Calculated properties

Task: estimate the DFT (r2SCAN) result for KLaS2 in R-3m (uniaxial strain ε = -3% along [1-100]).
Answer: mean transverse strain 0.861 %

Task: estimate the hybrid DFT (HSE06) result for Mg2TiAl in P4/mmm.
Answer: lowest optical phonon at the zone centre (negative if imaginary) 224.3 cm⁻¹

Task: estimate the DFT (r2SCAN) result for Sr2YbSbO6 in P21/c (T/K = 600).
Answer: cubic forces at classical thermal displacements percent of harmonic 20, four phonon percent of heat carrying phonons scattering 16 and tunnelling percent of conductivity 27

Task: estimate the MACE-MPA-0 (machine-learned potential) result for RbK4CuAs2 in R-3m.
Answer: volume 32.4 Å³ per atom

Task: estimate the DFT (r2SCAN) result for Y2Ga3Al2 in Cmcm.
Answer: states at the Fermi level per eV per atom of its element (Y 4d) 0.88, states at the Fermi level per eV per atom of its element (Ga 4s) 0.076, states at the Fermi level per eV per atom of its element (Ga 4p) 0.21 and states at the Fermi level per eV per atom of its element (Al 3p) 0.40

Task: estimate the DFT (r2SCAN) result for La2TiTaN5 in Cmc21.
Answer: density 7.72 g/cm³

Q: What does DFT (LDA) give for Ni4Cu3 in R3 (same cell size and shape as Pt4Cu3)?
A: The magnetic moment is 0.25 μB per atom.

Task: estimate the DFT (r2SCAN) result for Na4ThW4O16 in I41/a.
Answer: mean Bader basin volume (Na) 8.8 Å³, mean Bader basin volume (Th) 16.8 Å³, mean Bader basin volume (W) 10.9 Å³ and mean Bader basin volume (O) 16.7 Å³

Q: What does DFT (r2SCAN) give for ZnSn2F6 in P21/c (T/K = 300)?
A: The median free path (heat carriers) is 6.5 nm, the median speed (heat carriers) is 1.3 km/s and the median lifetime (heat carriers) is 4.9 ps.

Q: What does DFT (r2SCAN) give for Co substituting for Al in AgCdAlTe3 in Cm (1 in 6)?
A: The substitution energy is 1.69 eV.

Q: What does DFT (r2SCAN) give for Rb2Ag3In in Pmma?
A: The volume is 30.1 Å³ per atom.

Task: estimate the hybrid DFT (HSE06) result for HfTiGe2O8 in Imm2 (+0.75% biaxial strain in the (001) plane).
Answer: calculated smallest direct gap 3.450 eV, energy relative to the unstrained cell 1.319 meV/atom and mean in-plane stress, positive in tension 2.779 GPa

Task: estimate the r2SCAN+rVV10 result for P-3m1 TiSe2(0001) on Fd-3m CoCr2O4(111) (remark: this method failed a lab check: work of separation).
Answer: work of separation 0.41 J/m²

Q: What does DFT (r2SCAN) give for La2W3O12 in C2/c?
A: The bulk modulus is 62 GPa.
When it is measured, the bulk modulus is 63.4 GPa (powder, diamond-anvil-cell XRD to 6 GPa).

Q: What does DFT (r2SCAN) give for Fe5Sn in C2/m?
A: The elastic constant (C44) is 109 GPa, the elastic constant (C55) is 94.5 GPa, the elastic constant (C66) is 45.6 GPa, the elastic constant (C15) is 18.6 GPa, the elastic constant (C25) is 25.1 GPa and the elastic constant (C35) is -40.0 GPa.

Q: What does r2SCAN+rVV10 with HSE06 band edges give for a molybdenum-on-zirconium antisite in ZrMo2O8 in C2/m?
A: The transition level above valence band (+2/+1) is 2.55 eV, the transition level below conduction band (+2/+1) is 1.74 eV, the transition level above valence band (+1/0) is 2.91 eV, the transition level below conduction band (+1/0) is 1.38 eV, the transition level above valence band (0/-1) is 3.31 eV and the transition level below conduction band (0/-1) is 0.98 eV.

Task: estimate the DFT (r2SCAN) result for Sr2Au3Ga2 in Cmcm.
Answer: electrons per atom (filled shells, Au 5d) 9.7, band centre from the Fermi level (filled shells, Au 5d) -4.92 eV, electrons per atom (filled shells, Ga 4s) 1.4, band centre from the Fermi level (filled shells, Ga 4s) -6.15 eV, electrons per atom (filled shells, Ga 4p) 2.5 and band centre from the Fermi level (filled shells, Ga 4p) -3.01 eV

Q: What does DFT (r2SCAN) give for the (0001) surface of HfPtAl in P-62c (ending in Pt over 3 Al)?
A: The work function is 4.35 eV.

Task: estimate the DFT (r2SCAN) result for Y3IrAl3SnSi in P-6.
Answer: states at the Fermi level per eV per atom of its element (Y 4d) 0.42, states at the Fermi level per eV per atom of its element (Ir 5d) 0.21, states at the Fermi level per eV per atom of its element (Al 3p) 0.12, states at the Fermi level per eV per atom of its element (Sn 5s) 0.008, states at the Fermi level per eV per atom of its element (Sn 5p) 0.089 and states at the Fermi level per eV per atom of its element (Si 3p) 0.072

Q: What does DFT (r2SCAN) give for MgP2 in P43212?
A: The isochoric specific heat at 298 K is 0.737 J/(g K).

Q: What does DFT (r2SCAN) give for a random solid solution of Co2Fe0.25Zr0.75Al in Fm-3m?
A: The formation energy is -0.43 eV per atom.

Q: What does DFT (r2SCAN) give for Ba12Ag6Sn in Im-3?
A: The energy above hull is 29 meV/atom, the cohesive energy is 2.63 eV/atom, the density is 5.01 g/cm³ and the formation energy with spin-orbit coupling is -0.261 eV/atom.

Task: estimate the DFT (r2SCAN) result for a neutral missing lead atom in Pb2ZrTiO6 in P4mm (Pb-rich conditions).
Answer: formation energy 4.49 eV

Q: What does PET-MAD-S 1.6+D3(BJ) (machine-learned potential) give for RbBaHgSb in F-43m?
A: The shear modulus (Hill average) is 14.74 GPa, the Young's modulus (Hill average) is 36.99 GPa, the elastic constant C11 is 39.06 GPa, the elastic constant C12 is 18.25 GPa, the elastic constant C44 is 18.60 GPa and the Poisson's ratio (Hill average) is 0.255.